Calculated properties

Compound  Space group  Case  Method  Remark  Result  measured
Mo₂SbSe₂  P2₁/m, no. 11  -  r2SCAN  -  G-modulus 53.8 GPa; elastic modulus 133 GPa; negative ratio of transverse to axial strain 0.24; density 7.72 g/cm³; B 84.9 GPa; A^U 0.14  -
GaAgSeS  I2₁2₁2₁, no. 24  -  r2SCAN  -  rms displacement u_rms of Se along [100] at T = 298 K 0.114 angstrom; r.m.s. amplitude of vibration of selenium parallel to the b axis at 298 K 0.122 angstrom; rms thermal displacement of Se atoms parallel to c at 298 K 0.134 angstrom; rms displacement u_rms of S along [100] at T = 298 K 0.115 angstrom; r.m.s. amplitude of vibration of sulfur parallel to the b axis at 298 K 0.115 angstrom; rms thermal displacement of S atoms parallel to c at 298 K 0.127 angstrom  -
Cr(PO4)F  C2/c  at 600 K  r2SCAN+U  -  κ_L ∥ a (within one 100 nm grain) 3.0 W/m-K; b-axis κ_ph within one 100 nm crystallite 2.9 W/m-K; lattice thermal conductivity along the c axis within a single 100 nm grain 3.6 W/m-K  -
Ge3N4  P31c  -  HSE06  -  theoretical direct band gap 3.91 eV  -
ZrAg₂BaS₄  I222, no. 23  holes  HSE06 + SOC  -  Seebeck coefficient S at T = 900 K and doping concentration 1e+18 cm⁻³ 524 μV/K; Seebeck coefficient S at T = 900 K and doping concentration 1e+19 cm⁻³ 328 μV/K; Seebeck coefficient S at T = 900 K and doping concentration 1e+20 cm⁻³ 149 μV/K  -
Ni₆Si₅  P2₁/m, no. 11  -  r2SCAN  -  stiffness coefficient c11 293 GPa; stiffness coefficient c12 157 GPa; stiffness coefficient c13 91.5 GPa; stiffness coefficient c22 176 GPa; stiffness coefficient c23 163 GPa; stiffness coefficient c33 370 GPa  -
m-ZrO₂  -  interstitial Cr (Crᵢ)  r2SCAN with HSE06 band edges  further charges may be stable  unpaired electron count at charge +5 1; unpaired electron count at charge +4 2; unpaired electron count at charge +3 3; unpaired electron count at charge +2 4; unpaired electron count at charge +1 3  -
La2Cu2AsO2Se  P4mm  -  r2SCAN  -  EFG tensor eigenvalue V_zz for Se -5.32 ×10²¹ V/m²; asymmetry parameter η of the Se EFG tensor 0.00  -
Te2O5  P21  -  HSE06  -  theoretical direct band gap 3.54 eV; theoretical band gap including spin-orbit coupling 3.28 eV  -
C₆H₁₂O₄S  P2₁, no. 4  -  r2SCAN+rVV10  -  stiffness coefficient c46 -0.6 GPa  -
AgIr₃La₂Ge₄  P4̄m2, no. 115  -  r2SCAN  -  volume per atom 19.3 Å³/atom  -
C₁₂H₁₂CdCl₂N₂O₂  P1̄, no. 2  electrons  HSE06 + SOC  -  Seebeck coefficient S at T = 300 K and doping concentration 1e+18 cm⁻³ -605 μV/K; Seebeck coefficient S at T = 300 K and doping concentration 1e+19 cm⁻³ -407 μV/K; Seebeck coefficient S at T = 300 K and doping concentration 1e+20 cm⁻³ -217 μV/K; Seebeck coefficient S at T = 300 K and doping concentration 1e+21 cm⁻³ -55 μV/K  -
ZnP₂  P6₃/mmc, no. 194  -  r2SCAN  -  lowest zone-center optical phonon frequency (negative if imaginary) 58.93 cm-1  -
Bi₂YNa₃S₆  C2/m, no. 12  -  r2SCAN  -  effective mass of electrons 0.60 m_e  -
SnBa₄Te₅  I4, no. 79  -  r2SCAN+rVV10  -  number of 5p electrons per barium atom in filled states 6.0; mean energy of the filled barium 5p states measured from the valence band edge -12.68 eV; number of 5s electrons per tin atom in filled states 1.9; mean energy of the filled tin 5s states measured from the valence band edge -5.26 eV; number of 5p electrons per tin atom in filled states 1.9; number of 5s electrons per tellurium atom in filled states 1.8  -
AuSc₄CSb  Cmcm, no. 63  -  r2SCAN  -  density of states at the Fermi level 0.47 per eV per atom  -
ScRuP  P-62m  -  r2SCAN  -  bare conduction-electron plasma energy E_p 4.10 eV; lowest unscreened intraband plasma energy over electric-field directions 1.52 eV; lowest plasmon energy ħω_pl 20.38 eV; interband transition threshold 0.38 eV; fraction of incident sunlight absorbed by an opaque specimen 48 %; light transmittance τ_v of a 10 nm layer 23 %  -
chalcopyrite GaCuS₂  I4̄2d, no. 122  -  HSE06  -  theoretical direct band gap 2.20 eV  band gap 2.35 eV (powder, 295 K, diffuse reflectance)
InPtSr  Pnma, no. 62  -  r2SCAN  -  G-modulus 27.5 GPa; elastic modulus 73.1 GPa; negative ratio of transverse to axial strain 0.33; density 8.98 g/cm³; B 70.4 GPa; A^U 0.40  -
GaIn₄As₂Sb₃  R3m, no. 160  -  r2SCAN  -  ΔE_f -0.27 eV per atom  -
SnHgAg₂I₆  P1, no. 1  -  r2SCAN+rVV10  -  number of 4d electrons per silver atom in filled states 9.9; mean energy of the filled silver 4d states measured from the valence band edge -3.01 eV; number of 5d electrons per mercury atom in filled states 10; mean energy of the filled mercury 5d states measured from the valence band edge -6.91 eV; number of 5s electrons per tin atom in filled states 2.0; mean energy of the filled tin 5s states measured from the valence band edge -5.35 eV  -
V₂ZrCaO₈(100)  I4̄m2, no. 119  -  r2SCAN  -  E_ads(H) on an anion -0.11 eV  -
TiNbWAl  P4mm  -  HISS+SOC  -  volume per atom 16.3 Å³/atom  -
AlPdMg₂Ba  P4/mmm, no. 123  -  r2SCAN  -  imaginary part of the interband dielectric function at 3 eV 13; imaginary part of the interband dielectric function at 5 eV 3.8  -
Ga9Al3O17  R3m  -  r2SCAN  -  total magnetic moment per atom 0.00 μB/atom  -
LaHO  P4/nmm, no. 129  -  r2SCAN shifted to the HSE06 gap  -  optical absorption edge at 1 μm⁻¹ (direct transitions only) 4.09 eV; theoretical offset of the absorption onset above the band gap 0.68 eV; optical absorption edge at 10 μm⁻¹ (direct transitions only) 4.62 eV; α_dir(589 nm) 0.00 per μm; ideal solar cell efficiency η (thickness L = 0.5 μm, direct absorption) 0.0 %  -
Ag₆BaSe₄  I4/mmm, no. 139  -  r2SCAN  -  EFG tensor eigenvalue V_zz for Ba 0.90 ×10²¹ V/m²; asymmetry parameter η of the Ba EFG tensor 0.00; absolute value of the nuclear quadrupole coupling constant of barium 5.16 MHz; frequency of the uppermost Ba NQR line 2.58 MHz  -
La2Ni4PdGe3  P-4m2  -  r2SCAN  -  density of states at the Fermi level 0.73 per eV per atom  -
NpO2Cl2  Pnma  -  r2SCAN  -  volume per atom 21.4 Å³/atom  -
Cs4Na3CaSbTe3  P21/m  (20-1) surface  r2SCAN+rVV10  -  depth of the conduction band minimum below the vacuum level in semilocal DFT 0.79 eV; surface ionization potential (semilocal DFT) 2.96 eV  -
Ir₆FeMg  P4/mmm, no. 123  -  r2SCAN  -  bulk modulus B_0 279 GPa  -
PbFCl-type BaHCl  -  -  r2SCAN  -  mean Ba Bader volume 26.2 Å3; mean H Bader volume 12.1 Å3; mean Cl Bader volume 31.7 Å3  -